Compound  Symmetry  Case  Theory  Remark  Result  measured
BaNiF6  R-3m  -  r²SCAN  -  band gap E_g neglecting spin-orbit coupling (r2SCAN) 2.20 eV  -
Hf4CB3  Pm-3m  -  SevenNet-l3i5 (machine-learned potential)  -  incompressibility 198 GPa  -
Cs2HgGaI3  #71  -  r2SCAN+rVV10  -  optical absorption per unit volume of a small spherical particle in water between 400 and 700 nm 8.8 μm²/μm³; optical absorption per unit volume of a small spherical particle in water between 700 and 1350 nm 10 μm²/μm³  -
MgPd6Sb  #123  -  r²SCAN  -  mean atomic volume 15.7 Å³/atom  -
Y3Sb2Te  #71  -  r2SCAN+rVV10  -  distance between the nearest yttrium and antimony atoms 3.05 angstrom; distance between the nearest yttrium and tellurium atoms 3.08 angstrom  -
MgPt2Zn6  #12  -  r²SCAN  -  mean atomic volume 14.3 Å³/atom  -
a-O-Y (40 at.% Y, balance O)  -  Ag_i center, mean over sites, Fermi level at the valence band's top, against fcc Ag  r²SCAN  the same calculation in HSE06 failed its lab check; a learned potential made the glass  E_form for charge state +3 -1.50 eV; E_form for charge state +2 -1.20 eV; E_form for charge state +1 -0.67 eV; E_form for charge state 0 2.39 eV; E_form for charge state -1 5.09 eV  -
La2Si  #189  -  r²SCAN  -  ρ 5.75 g/cm3  -
Y2Si9B36C  #8  -  r²SCAN  -  elastic constant C44 170 GPa; elastic constant C55 173 GPa; elastic constant C66 120 GPa; elastic constant C15 2.2 GPa; elastic constant C25 -3.6 GPa; elastic constant C35 26.8 GPa  -
Mg2Ir5SnSi2  #127  -  r²SCAN  -  width of the photon-energy range with hyperbolic dispersion 0.00 eV; interband ε_2 averaged over 800–2500 nm 34  -
CuBeGaSe3  #8  -  r²SCAN  -  mean atomic volume 20.2 Å³/atom  -
BaIn2O4  #227  -  HSE06  -  theoretical largest energy gap near the Fermi level 3.067 eV; theoretical energy separation between the highest filled and lowest empty states 3.067 eV  BaIn2O4 (monoclinic, P21/c): band gap 2.8 eV (powder, diffuse reflectance)
chalcopyrite CuGaTe2  -  Co_Cu center, 1 in 8  r²SCAN  -  total magnetic moment per cell 2 μ_B; maximum local spin moment 1.862 μ_B  -
Pm-3m PbTiO3(100) on Pca21 PtGeSe(010)  -  -  r2SCAN+rVV10  -  ideal work of separation (W_sep) 0.492 J m⁻²; minimum atom–atom distance between film and substrate 2.78 angstrom; dipole potential step across the interface 0.139 eV  -
Bi3Nb12WO36  P1  -  HSE06  -  theoretical VBM–CBM gap 1.35 eV  -
MgPt5Sn  #123  -  r²SCAN  -  incompressibility 184 GPa  -
TiFeNi6  P4/mmm  -  r2SCAN + spin-orbit coupling  -  m_orb(Ti) for M ∥ c -0.007 μ_B; local orbital moment on Ti for spin quantisation along the a axis -0.005 μ_B  -
CuMnGaO4  #91  -  r2SCAN+U  -  distance to the convex hull 36 meV per atom; ρ 5.81 g/cm3  -
La4AuO7  #12  -  r²SCAN  -  number of 5d electrons per lanthanum atom in filled states 1.2; E_F-referenced center of mass of the occupied La 5d partial DOS -4.35 eV; number of 4f electrons per lanthanum atom in filled states 0.2; E_F-referenced center of mass of the occupied La 4f partial DOS -3.49 eV; number of 5d electrons per gold atom in filled states 9.1; E_F-referenced center of mass of the occupied Au 5d partial DOS -5.31 eV  -
Nb3TeI4Cl3  #156  -  HSE06  -  theoretical VBM–CBM gap 1.56 eV  -
ZrZnInAl  #47  -  HSE12s  -  DOS within ~0.2 eV of E_F 0.225 states/eV per atom; average electron speed at the Fermi level 9.218 10⁵ m/s  -
SrGaAsO  #186  -  r²SCAN  signs depend on the cell's orientation  EO coefficient r33 1.84 pm/V; EO coefficient r51 1.12 pm/V; EO coefficient r13 0.41 pm/V  -
MgLi2SiTe4  I-42m  -1% uniaxial strain along [100]  r2SCAN+SOC  -  strain energy 0.213 meV per atom; uniaxial stress σ (positive in tension) -0.221 GPa  -
KZn2(BO3)Br2  #155  at 300 K  r²SCAN  -  cubic-to-harmonic force ratio in percent at classical thermal displacements 18  -